DFT results

1. CaZrIrO6 in P-31c: HSE06 hybrid DFT calculated band gap 2.03 eV
2. NbSiO4 in I41/amd: r2SCAN and HSE06 frequency of the highest polar LO mode 1140 cm^-1
3. ScY3S6 in P21/m, at 300 K: r2SCAN meta-GGA lattice thermal conductivity κ_L in the a direction 3.0 W m⁻¹ K⁻¹, LTC along the b-axis 4.5 W m⁻¹ K⁻¹, c-axis lattice thermal conductivity 2.8 W m⁻¹ K⁻¹
4. HfTi4N6 in Cmcm: r2SCAN meta-GGA mean Bader charge on hafnium atoms 2.39 e, mean Bader charge on titanium atoms 1.97 e, mean Bader charge on nitrogen atoms -1.71 e
5. Ga2AuAgSe4 in P2/m: WC average volume per atom 29.4 Å3/atom
6. MAB phase manganese aluminium boride in Cmmm: r2SCAN meta-GGA calculated band gap 0.00 eV [observed: band gap 0 eV (metallic, no gap)]
7. PdRhMg4 in P4/mmm: r2SCAN meta-GGA electric field gradient (EFG) V_zz at rhodium nuclei 2.90 ×10²¹ V/m², Rh-site field-gradient asymmetry parameter 0.00, electric field gradient (EFG) V_zz at palladium nuclei 0.35 ×10²¹ V/m², Pd-site field-gradient asymmetry parameter 0.00, modulus of the palladium nuclear quadrupole coupling e²Qq/h 5.61 MHz, maximum palladium nuclear quadrupole resonance (NQR) frequency 1.68 MHz
8. CuAgAuZn in I-4m2: r2SCAN meta-GGA zinc 3d occupation number per atom 10, occupied Zn 3d band center relative to the Fermi level -7.78 eV